{"compound": "KPtTl", "space_group": "Pnma", "method": "r2SCAN", "product of λ and the phonons' mean square energy [meV²]": 15, "logarithmic mean energy of the phonons that couple in r2SCAN [meV]": 6.3}
{"compound": "Ga2AlP3", "space_group": "P3m1", "system": "-1% biaxial strain in the (11-20) plane", "method": "PBE0@PBE", "computed band gap [eV]": 2.82}
{"compound": "TiHfCN", "space_group": "P4/mmm", "method": "PET-OMat-S (machine-learned potential)", "remark": "without LO-TO splitting", "top optical phonon [cm⁻¹]": 638}
{"compound": "antifluorite sodium sulphide", "space_group": "Fm-3m", "system": "at 4 GPa", "method": "PBEsol", "lowest optical phonon at the zone centre (negative if imaginary) [cm⁻¹]": 222.8, "mean lattice thermal conductivity at 300 K [W/(m K)]": 11.56, "mean lattice thermal conductivity at 300 K with a single isotope of each element [W/(m K)]": 11.61}
{"compound": "cubic cadmium(II) fluoride", "system": "at 10 GPa", "method": "HSE06@PBE", "computed band gap [eV]": 5.37, "observed": "CdF2 (Fm-3m) at ambient pressure: band gap 8.0 eV (approximate value)"}
{"compound": "CdZnSi2As4", "space_group": "I-4", "method": "a fit to the RPA's screening (on r2SCAN's bands)", "inverse range of the screening [Å⁻¹]": 1.21}
{"compound": "PbSnO2", "space_group": "Imma", "system": "(110) surface, 7.9 Å film", "method": "LDA", "remark": "doubtful: it includes the strain energy of another functional's geometry", "surface energy [J/m²]": 0.56}
{"compound": "Ta5Se2", "space_group": "I4/mmm", "method": "r2SCAN", "root-mean-square Fermi velocity [10⁵ m/s]": 4.20, "mean plasma frequency within the layers in r2SCAN [eV]": 4.30}
{"compound": "D022 vanadium trialuminide", "space_group": "I4/mmm", "system": "-1.6% uniaxial strain along [110]", "method": "PBE", "lowest optical phonon at the zone centre (negative if imaginary) [cm⁻¹]": 216.6}
{"compound": "CaYSi4N7", "space_group": "P63", "method": "r2SCAN", "energy of formation [eV per atom]": -1.44}
{"compound": "L12 TiAl3", "space_group": "Pm-3m", "method": "PBEsol", "remark": "doubtful: the cell and its end members may not have kept one structure", "energy of mixing from Al and Ti in the Fm-3m structure [meV/atom]": -394.1}
{"compound": "AgBiCdSe3", "space_group": "Imm2", "method": "r2SCAN+rVV10", "lowest optical vibration at Γ [cm⁻¹]": 20, "top vibration frequency [cm⁻¹]": 167}
{"compound": "gallium(II) selenide", "system": "isolated sheet, two layers, turned 180°, Se over a hollow", "method": "rev-vdW-DF2", "binding energy of the two layers [J/m²]": 0.242}
{"compound": "beta-MnNi", "method": "r2SCAN", "density [g/cm³]": 7.57, "energy above competing phases [meV/atom]": -66, "cohesive energy [eV/atom]": 4.23, "states at Fermi level [per eV per atom]": 0.51}
{"compound": "rock-salt barium sulphide", "space_group": "Fm-3m", "system": "-0.75% biaxial strain in the (111) plane", "method": "revPBE", "volume [Å³ per atom]": 34.0, "observed": "unstrained BaS (Fm-3m): volume 32.58 Å³/atom (diffraction)"}
{"compound": "Cs2In3I11", "space_group": "C2", "method": "PBE", "density [g/cm³]": 1.85, "cohesive energy [eV/atom]": 2.23}